{"formula": "CaLiGa3", "sg": "I-4m2", "xc": "GGA-PBEsol", "formation energy [eV/atom]": -0.44}
{"formula": "Fe6GeB2", "sg": "C2/m", "xc": "r2SCAN meta-GGA", "formation energy [eV/atom]": -0.14}
{"formula": "Ag9Au2Sn", "sg": "P4/mmm", "xc": "r2SCAN meta-GGA", "formation energy [eV/atom]": -0.02}
{"formula": "LaYV2O8", "sg": "I-4m2", "xc": "vdW-DF-cx", "remark": "doubtful: it includes the strain energy of another functional's geometry", "formation energy [eV/atom]": -3.21}
{"formula": "CsRb2ReO4", "sg": "P-42_1m", "xc": "r2SCAN meta-GGA", "formation energy [eV/atom]": -1.81}
{"formula": "NbMnB2", "sg": "Pnma", "xc": "r2SCAN meta-GGA", "formation energy [eV/atom]": -0.57}
{"formula": "C10H16CdN2O4S4", "sg": "P-1", "xc": "r²SCAN+rVV10", "formation energy [eV/atom]": -0.29}
{"formula": "La2MnAgN", "sg": "P4/mmm", "xc": "r2SCAN meta-GGA", "formation energy [eV/atom]": -0.72}
{"formula": "Ag2TeI4", "sg": "I4/m", "xc": "r²SCAN+rVV10", "formation energy [eV/atom]": -0.18}
{"formula": "Tl2In2SnI6", "sg": "C2/m", "xc": "r²SCAN+rVV10", "formation energy [eV/atom]": -0.55}
{"formula": "HfRh2Al5", "sg": "Cm", "xc": "r2SCAN meta-GGA", "formation energy [eV/atom]": -0.54}
{"formula": "AcNpO4", "sg": "R-3m", "xc": "r²SCAN+U", "formation energy [eV/atom]": -3.54}
{"formula": "Hf2ZrS2Se4", "sg": "P3m1", "xc": "HSE06+D3(BJ)", "remark": "doubtful: it includes the strain energy of another functional's geometry", "formation energy [eV/atom]": -1.64}
{"formula": "double perovskite La2CuIrO6", "sg": "P-1", "xc": "r²SCAN+U", "formation energy [eV/atom]": -2.38}
{"formula": "ordered Hf0.25Ti0.75O2", "sg": "P2", "xc": "HSE06 hybrid DFT", "formation energy [eV/atom]": -3.28}
{"formula": "Co2FeSi", "sg": "Fm-3m", "xc": "revPBE+D3", "formation energy [eV/atom]": -0.46, "experiment": "formation enthalpy = -154 kJ/mol (powder, 298 K, high-temperature direct synthesis calorimetry)"}
{"formula": "MgI2·H2O", "sg": "Pnma", "xc": "r²SCAN+rVV10", "formation energy [eV/atom]": -1.19}
{"formula": "Ti2Nb2FeAl7", "sg": "Imm2", "xc": "GGA-PBEsol", "formation energy [eV/atom]": -0.35}
{"formula": "Rb2Mg(CO3)2", "sg": "R-3m", "xc": "r2SCAN meta-GGA", "formation energy [eV/atom]": -2.02}
{"formula": "ErIrSn", "sg": "P-62m", "xc": "r2SCAN meta-GGA", "formation energy [eV/atom]": -0.94}
{"formula": "RbBe2ScCl8", "sg": "R-3", "xc": "r²SCAN+rVV10", "formation energy [eV/atom]": -2.07}
{"formula": "Au5Sn2", "sg": "P4/mmm", "xc": "HSE06 hybrid DFT", "remark": "doubtful: it includes the strain energy of another functional's geometry", "formation energy [eV/atom]": 0.01}
{"formula": "Ta2CoAs", "sg": "P21/m", "xc": "r2SCAN meta-GGA", "formation energy [eV/atom]": -0.38}
{"formula": "Fe2GaGe", "sg": "Fm-3m", "xc": "DFT-LDA", "remark": "doubtful: it includes the strain energy of another functional's geometry", "formation energy [eV/atom]": -0.23}